rhombohedral BaSn<sub>3</sub> (R-3m, No. 166), no spin
functional: DFT (r2SCAN)
volume per atom: 36 Å³ per atom
observed: BaSn3 (P63/mmc): volume = 30.93 Å³/atom (120 K, diffraction)

monoclinic LiGe<sub>2</sub>O<sub>2</sub>(AsO<sub>4</sub>) (C2/c, No. 15)
functional: DFT (r2SCAN)
electron effective mass in a direction tilted 10 degrees from the c axis: 0.66 m_e
electron effective mass along [010]: 0.82 m_e
conduction-band effective mass 10° off the bc-plane normal: 9.2 m_e

TlGaCl4 (Pnma)
functional: DFT (r2SCAN)
formation energy: -1.4 eV per atom

monoclinic ordered Zr<sub>0.5</sub>Ti<sub>0.5</sub>O<sub>2</sub> (P2/c, No. 13)
functional: DFT (r2SCAN)
phonon-induced slope of E<sub>g</sub>(T) at room temperature without thermal expansion: -0.45 meV/K
electron-phonon zero-point renormalization of the band gap (fixed lattice): -484 meV
electron-phonon renormalization of the band gap at room temperature (fixed lattice): -542 meV

triclinic Mn<sub>3</sub>Se<sub>4</sub> (P-1, No. 2)
functional: DFT (r2SCAN)
normalized volume derivative of the magnetic moment, (V/M)(dM/dV): 0.25
inverse volume compressibility: 40.5 GPa

Si3TeO8 (C2)
functional: DFT (r2SCAN)
volume per atom: 14 Å³ per atom

cubic Mg<sub>2</sub>Si
functional: DFT (r2SCAN)
remark: without LO-TO splitting
top zone-centre optical mode: 285 cm⁻¹
observed: highest zone-centre phonon = 266.9 cm⁻¹ (300 K, infrared-active TO mode)

hexagonal Ni<sub>2</sub>MoO<sub>6</sub> (P6<sub>3</sub>22, No. 182)
functional: r2SCAN+U
volume per atom: 13 Å³ per atom